By experiment, one obtains for CsBr (CsCl type, Pm-3m, Z = 1, 298 K) a volume of the conventional unit cell of 78.73 Å³.
By experiment, one obtains for BCl3 (BCl3 type, P63/m, 8 atoms per cell, 90 K) a volume of the conventional unit cell of 215.6 Å³.
Measurements on C10H6NO (P-1, 36 atoms per cell, diffraction) yield a volume of the conventional unit cell of 347.3 Å³.
By experiment, one obtains for BaPo (NaCl type, Fm-3m, 8 atoms per cell, 298 K) a volume of the conventional unit cell of 360.8 Å³.
Measurements on MgO (rock salt, Fm-3m, Z = 4, 298 K) yield a volume of the conventional unit cell of 74.25 Å³.
By experiment, one obtains for KH8N3 (C2221, 48 atoms per cell) a volume of the conventional unit cell of 448.5 Å³.
Measurements on Ce5Ga3 (W5Si3 type, I4/mcm, Z = 4, X-ray diffraction) yield a volume of the conventional unit cell of 862.1 Å³.
By experiment, one obtains for LuPO4 (xenotime, I41/amd, 24 atoms per cell, single crystal, single-crystal X-ray diffraction) a volume of the conventional unit cell of 273.7 Å³.